Calculated properties

Formula & Symmetry & System & Theory & Remark & Result & experimental value \\
\hline
beta-BaZrF$_{6}$ & - & - & DFT-r2SCAN & has imaginary modes & highest polar longitudinal frequency 594 cm-1 & - \\
B1 YbTe & - & - & DFT-PBE & - & bulk modulus 38 GPa & bulk modulus = 46 GPa (powder, high-pressure X-ray diffraction) \\
C$_{5}$H$_{4}$BrNO$_{3}$ & No. 33 & - & DFT-HSE06 & - & computed band gap 3.3 eV & - \\
Cu$_{2}$WSe$_{4}$ & No. 111 & - & r2SCAN and r2SCAN+rVV10 & - & refractive indices for light polarised (across c) 2.706; refractive indices for light polarised (along c) 2.295 & - \\
La2Y2Mg & C2/m & - & DFT-r2SCAN & - & plasma frequency 2.87 eV; rms Fermi velocity 3.22 ×10⁵ m/s; resistivity times mean free path 20.2 ×10⁻¹⁶ Ω m²; lowest plasma frequency 2.52 eV; highest plasma frequency 3.23 eV; resistivity times mean free path along best axis 16.5 ×10⁻¹⁶ Ω m² & - \\
monolayer MoTe2 on IrO2(110) & - & - & r2SCAN+rVV10 & - & unrelaxed work of separation 0.557 J/m²; spacing 2.395 Å; work function of the contact 5.981 eV; change of vacuum level on adding the sheet -0.930 eV & - \\
Ru3Co2Ni & P3m1 & - & DFT (LDA) & - & computed band gap 0.0 eV & - \\
chalcopyrite ZnGeSb$_{2}$ & - & - & r2SCAN+rVV10 & - & energy above hull 15 meV/atom; cohesive energy 2.86 eV/atom; density 5.65 g/cm³; formation energy with spin-orbit coupling -0.027 eV/atom & - \\
Ti$_{5}$MnRu$_{4}$ & No. 123 & - & DFT-r2SCAN & - & mean spins within spheres (Mn) 1.45 μB & - \\
Mg$_{2}$GeO$_{4}$ & No. 164 & - & DFT-r2SCAN & - & mean electron effective mass 0.40 electron masses & - \\
Ca$_{3}$Pt$_{2}$Ge$_{3}$ & No. 11 & neutral V$_{\mathrm{Ge}}$ defect (9-fold site), 32-atom cell & DFT-PBEsol & - & density of states within about 0.4 eV of the Fermi level 0.505 states/eV per atom & - \\
ordered ScTe$_{0.75}$Se$_{0.25}$ & No. 65 & +1.2% uniaxial strain along [100] & PET-MAD-S 1.6 (machine-learned potential) & - & energy relative to the unstrained cell 0.738 meV/atom; uniaxial stress, positive in tension 0.825 GPa & - \\
MgGeO$_{3}$ & No. 61 & Sb$_{\mathrm{Ge}}$ defect, site 8c at 0.04 0.73 0.65 & r2SCAN with HSE06 band edges & - & zero phonon line (hole capture at charge 0) 3.41 eV; relaxation energy (hole capture at charge 0) 1.59 eV; mean phonon energy (hole capture at charge 0) 56 meV; lower bound on the Huang Rhys factor (hole capture at charge 0) 28.4; classical barrier to nonradiative capture (hole capture at charge 0) 0.52 eV; emission peak if radiative (hole capture at charge 0) 1.82 eV & - \\
SiS2 & P21/c & Si on S's site, site 4e at 0.23 0.61 0.51 & r2SCAN+rVV10 with HSE06 band edges & further charges may be stable & transition level above valence band (+4/+3) 0.01 eV; transition level below conduction band (+4/+3) 4.07 eV; transition level above valence band (+3/+2) 0.27 eV; transition level below conduction band (+3/+2) 3.81 eV; transition level above valence band (+2/+1) 0.67 eV; transition level below conduction band (+2/+1) 3.42 eV & - \\
ZrPdSn & No. 216 & - & DFT-r2SCAN & - & vibrational free energy (50 K) 28 meV/atom; vibrational free energy (100 K) 24 meV/atom; vibrational free energy (200 K) 5 meV/atom; vibrational free energy (298 K) -26 meV/atom; vibrational free energy (600 K) -163 meV/atom; vibrational free energy (1000 K) -405 meV/atom & - \\
Tl$_{4}$BaSe$_{7}$ & No. 90 & - & r2SCAN+rVV10 & - & volume 28 Å³ per atom & - \\
Sr6CaSn(BO3)6 & R-3 & - & r2SCAN with the gap of HSE06, with independent particles & - & film's extinction coefficient k at 365 nm 0.00; film's refractive index n at 365 nm 1.75 & - \\
CoPtNi$_{2}$Si$_{4}$ & No. 107 & - & PET-OMat-S (machine-learned potential) & without LO-TO splitting & highest zone-center phonon frequency 441 cm⁻¹ & - \\
Cm$_{2}$MoN$_{4}$ & No. 70 & - & DFT-r2SCAN & - & electrons per atom (filled shells, N 2p) 3.9; band centre from the valence band top (filled shells, N 2p) -2.46 eV & - \\
AgRuF$_{5}$ & No. 15 & - & DFT-r2SCAN & - & field gradient Vzz (Ag) 1.50 ×10²¹ V/m²; field gradient's asymmetry (Ag) 0.29; field gradient Vzz (Ru) -14.5 ×10²¹ V/m²; field gradient's asymmetry (Ru) 0.61; quadrupole coupling size (Ru) 161 MHz; highest NQR line (Ru) 45.5 MHz & - \\
Sr$_{0.375}$Ca$_{0.625}$V$_{3}$O$_{7}$ & No. 62 & randomly substituted solid solution & r2SCAN+U & - & mean sizes of spin moments in atomic spheres (V) 0.70 μB & - \\
Pt$_{5}$Rh$_{2}$Al$_{7}$ & No. 65 & - & BEEF-vdW & - & density of states within about 0.4 eV of the Fermi level 0.422 states/eV per atom & - \\
zinc-blende GaAs & - & Sn$_{\mathrm{Ga}}$–In$_{\mathrm{Ga}}$ complex & DFT-r2SCAN & - & binding energy (positive if they attract) (In_Ga(0) + Sn_Ga(+1) → In_Ga–Sn_Ga(+1)) -0.01 eV & - \\
Cu$_{7}$Co & No. 225 & - & DFT-PBEsol & not the ground state & density of states within about 0.2 eV of the Fermi level 0.695 states/eV per atom; spin polarisation near the Fermi level -49.37 %; shear modulus (Hill average) 62.93 GPa; Young's modulus (Hill average) 168.3 GPa; elastic constant C11 215.2 GPa; elastic constant C12 151.1 GPa & - \\
LaPtGe & P63/mmc & - & DFT-r2SCAN & - & formation energy -1.2 eV per atom & - \\
Ce$_{2}$Au$_{2}$SiGe & No. 156 & 1 + 1 superlattice & MACE-MPA-0 (machine-learned potential) & - & formation energy -0.7 eV per atom & - \\
Sr(NO$_{3}$)$_{2}$ & No. 43 & - & DFT-r2SCAN & - & energy above hull 29 meV/atom; cohesive energy 4.30 eV/atom; density 2.91 g/cm³ & Sr(NO3)2 (Pa-3): density = 3 g/cm³ (290 K) \\
Hg$_{2}$TcCl$_{8}$ & No. 12 & - & r2SCAN+rVV10 & - & mean electron effective mass 17.00 electron masses & - \\
MnAl$_{2}$I$_{6}$Br$_{2}$ & No. 12 & - & r2SCAN+U+rVV10 & - & energy above hull 16 meV/atom; density 3.97 g/cm³; formation energy with spin-orbit coupling -0.861 eV/atom & - \\
CsYbS2 & P63/mmc & - & MACE-MPA-0 (machine-learned potential) & - & bulk modulus 25 GPa & - \\
Ba$_{2}$CaMnN$_{4}$ & No. 61 & - & DFT-r2SCAN & - & elastic constant (C11) 128 GPa; elastic constant (C12) 35.5 GPa; elastic constant (C13) 36.4 GPa; elastic constant (C22) 122 GPa; elastic constant (C23) 46.1 GPa; elastic constant (C33) 140 GPa & - \\
hexagonal NbB$_{2}$ & - & -0.8% biaxial strain in the (10-10) plane & DFT-HSE06 & - & lowest optical phonon at the zone centre (negative if imaginary) 430.2 cm⁻¹ & - \\